L10 RhV, at a pressure of 12 GPa by DFT-PBEsol -> cell volume per atom 12.6 Å3/atom; vs experiment: RhV (P4/mmm) at ambient pressure: volume = 13.58 Å³/atom (diffraction)
Mo$_3$C$_2$ (space group #167), O interstitial (O$_{i}$) by DFT-r2SCAN -> interstitial oxygen binding energy 1.31 eV, excess volume of the cell with one added O atom over the pristine cell 3.3 Å3, total magnetic moment of the cell with one extra O atom relative to the pristine cell 0.00 μ_B
Ga$_3$NiLa (100) surface (space group #119), thickness t = 4.2 Å by DFT-HSE06 (remark: doubtful: it includes the strain energy of another functional's geometry) -> surface energy γ 1.12 J/m2
tetragonal InTlTe$_2$, temperature: 600, bands: hse06, carriers: electrons, doping: 19 by strained cells' stresses (r²SCAN+rVV10) -> longitudinal modulus used as AMSET input 48 GPa
In$_2$Bi$_5$O$_{12}$ (space group #12) by DFT-HSE06 -> largest sphere-integrated O moment magnitude 0.17 μ_B
TlCs (space group #70) by DFT-r2SCAN -> convex hull distance ΔE$_{hull}$ 0.0 meV/atom, atomisation energy per atom 1.59 eV per atom, crystallographic density D$_x$ 5.75 g/cc, spin-orbit-corrected formation energy per atom -0.245 eV per atom
TlZn(SO4)Cl (space group P21/c) by DFT-r2SCAN -> computed direct gap E$_g$,dir with spin-orbit coupling included 4.71 eV
K2NaZn2H5C4O14 (space group P21/c) by r²SCAN+rVV10 -> computed minimum direct energy gap 5.00 eV
SnHf$_3$O$_8$ (space group #3), Sb dopant on a Sn site (Sb$_{Sn}$) by r²SCAN with HSE06 band edges -> spectral width of the emission at T = 300 K (h⁺ capture, initial q = -1) 0.68 eV
AlGa$_2$La$_8$ (space group #71) by DFT-r2SCAN -> La 5d PDOS at E$_F$ (states/eV/La atom) 1.04, La 4f PDOS at E$_F$ (states/eV/La atom) 0.14, Ga 4s PDOS at E$_F$ (states/eV/Ga atom) 0.041, Ga 4p PDOS at E$_F$ (states/eV/Ga atom) 0.39, Al 3p PDOS at E$_F$ (states/eV/Al atom) 0.45
Sc2SbTe (space group P63/mmc) by r²SCAN+rVV10 -> main component V$_{zz}$ of the EFG tensor at Sc -0.73 ×10²¹ V/m², EFG asymmetry parameter η at the Sc site 0.00, magnitude of e²qQ/h at the Sc site 3.89 MHz, position of the highest-frequency peak in the scandium NQR spectrum 0.834 MHz, main component V$_{zz}$ of the EFG tensor at Sb 3.04 ×10²¹ V/m², EFG asymmetry parameter η at the Sb site 0.00
Zn$_{10}$Co$_2$Sc (space group #63) by DFT-r2SCAN -> mean Bader atomic volume of scandium 12.0 Å3, mean Bader atomic volume of cobalt 13.4 Å3, mean Bader atomic volume of zinc 14.4 Å3
Ge$_3$H$_{12}$AlN (space group #160) by DFT (LDA) -> directional harmonic mean hole mass ⟨1/m$_h$*⟩⁻¹ 1.655 mₑ
Mg3CoAl3Ge2 (space group P-62m) by DFT-r2SCAN -> plasma energy 4.69 eV, root-mean-square Fermi velocity 8.28 ×10⁵ m/s, ρ$_{0λ}$ product 19.5 ×10⁻¹⁶ Ω m², smallest intraband plasma frequency 2.79 eV, highest plasma frequency ω$_p$ in any direction 7.11 eV, resistivity scaling figure of merit ρλ for the best axis 9.16 ×10⁻¹⁶ Ω m²
tetragonal Sr2AsBr (space group #141) by SevenNet-0 (machine-learned potential) -> single-crystal elastic constant C44 11.43 GPa, frequency of the highest optical mode at Γ in the computed cell 164.9 cm-1, isotropic Poisson ratio (VRH) 0.325, polycrystalline P-wave velocity 3.812 km/s, shear sound speed (polycrystalline) 1.942 km/s, Debye temperature from elastic constants 201.9 K
MgSrRb$_2$Br$_6$ (space group #14) by r²SCAN+rVV10 -> electron band mass 0.34 mₑ
CuP$_2$ (space group #33) by DFT-r2SCAN -> mean net atomic charge of Cu from Bader analysis 0.31 e, mean net atomic charge of P from Bader analysis -0.16 e
NiTa$_3$ (space group #223) by HISS -> lowest ω$_{opt}$(Γ) (< 0 if imaginary) 92.79 cm-1
CuLa$_3$O$_2$S$_3$ (space group #62) by revPBE -> cell volume per atom 19.9 Å3/atom; vs experiment: volume = 19.20 Å³/atom (diffraction)
CaF2 (space group Fm-3m), P migration by the interstitial mechanism, fluorite-type, charge -1 by DFT-HSE06 -> migration barrier within the (1 1 1) plane 0.14 eV
La3Ag2Zn3 (space group Cmcm) by DFT-r2SCAN -> main component V$_{zz}$ of the EFG tensor at Ag 8.80 ×10²¹ V/m², EFG asymmetry parameter η at the Ag site 0.59
CuAgPt (space group #107) by DFT-r2SCAN -> near-Fermi-level density of states (DOS, window half-width ≈ 0.2 eV) 0.353 states/eV per atom, unscreened plasma energy averaged over polarisation directions 7.122 eV, Drude ħω_p (ab-plane component) 7.509 eV, unscreened plasma frequency along c 6.278 eV, direction-averaged ρλ 8.730 10⁻¹⁶ Ω m², in-plane ρλ product 7.628 10⁻¹⁶ Ω m²
post-perovskite MgGeO3 (space group Cmcm), -1% biaxial strain in the (100) plane by DFT-PBEsol -> cell volume per atom 9.0 Å3/atom; vs experiment: unstrained MgGeO3 (C2/c): volume = 10.88 Å³/atom (293 K, diffraction)
C$_{19}$H$_{16}$N$_2$O (space group #2) by r²SCAN+rVV10 shifted to the HSE06 gap -> refractive index extrapolated to infinite wavelength 1.82, ε$_∞$ 3.30, optical constant n at 589 nm 1.88, optical birefringence (λ → ∞) 0.327, optical anisotropy Δn (589 nm) 0.410, Abbe no. 15